Computed values

1. InBaGeF (#129), T = 300 K: r2SCAN+rVV10 phonon frequency at which cumulative κ_lat reaches 50% of the total 44 cm^-1, phonon frequency at which cumulative κ_lat reaches 90% of the total 98 cm^-1
2. TaAl₂C₂ (#71): PBEsol incompressibility 186 GPa
3. film of Ti₂InN(0001) (P6₃/mmc) on Ti₂AlN(0001) (P6₃/mmc), fit 2: r2SCAN+rVV10 work of separation 5.33 J/m^2, shortest film–substrate distance 2.95 Å, ΔΦ (film relative to the substrate) -0.0832 eV
4. ZrMo2O8 (C2/m), O vacancy, site 4i at 0.16 0 0.28: DD-RSH-CAM (remark: further charges may be stable) 300 K emission peak width (FWHM) for capture of a VBM hole by the +1 charge state 0.86 eV
5. chalcopyrite magnesium silicon diphosphide (#122), -1.5% uniaxial deformation along [110]: HSE06 a-axis lattice constant 5.669 Å, unit-cell edge length c 10.28 Å, calculated density 2.300 g/cm^3, nearest-neighbor distance averaged over all atoms 2.314 Å, shortest bond length from Si to its first coordination sphere 2.243 Å, maximum distance from Si to its first-shell neighbors 2.248 Å [experiment: unstrained MgSiP2 (I-42d): a = 5.72, c = 10.11 Å; unstrained MgSiP2 (chalcopyrite, I-42d): density 2.296 g/cm³ (X-ray)]
6. orthorhombic AgCsCl₂, interstitial H: DD-RSH-CAM (1-/1+) level relative to the valence band maximum 3.44 eV, (1-/1+) level's depth below the conduction band minimum 2.31 eV
7. MnAgK₂Br₅ (#36): r2SCAN+U+rVV10 distance to the convex hull 25 meV/atom, calculated density 4.08 g/cm^3
8. BaCs₆Cl₈ (#225): diffusion Monte Carlo on cohesion (with LDA's fixed nodes) DMC cohesive energy 3.51 eV/atom
9. Mo₅TaHgY₉O₃₂ (#3): PBEsol modulus of rigidity (G) 47 GPa, E 124 GPa
10. BaPa2O6 (Pnma): r2SCAN (remark: without LO-TO splitting) highest Γ-point phonon frequency 758 cm^-1
11. Ga₄HgSb₄Te (#160): r2SCAN + SOC (remark: The undoped crystal's own electrons and holes change the coefficient by 10 μV/K or more up to 10¹⁸ per cm³ at 300 K, up to 10¹⁹ at 600 K and up to 10¹⁹ at 900 K, and the second set's often at heavier doping and lower temperature too. Those values, of which some even have their sign reversed, hang on the gap, and on giving electrons and holes the same relaxation time. r2SCAN can close a real gap. HSE06 gives these bands a gap of 0.34 eV) Seebeck coefficient S of the undoped material at 600 K -104 uV/K, Seebeck coefficient S of the undoped material at 900 K -163 uV/K
12. BPSe4 (P222): r2SCAN+rVV10 shifted to the HSE06 gap theoretical excess of the optical onset over the energy gap 0.31 eV, direct absorption onset at α = 10 μm⁻¹ 2.71 eV, 589 nm absorption coefficient due to k-conserving transitions 0.00 per μm, theoretical maximum power conversion efficiency of a 0.5 μm thick solar cell from direct absorption 13.4 %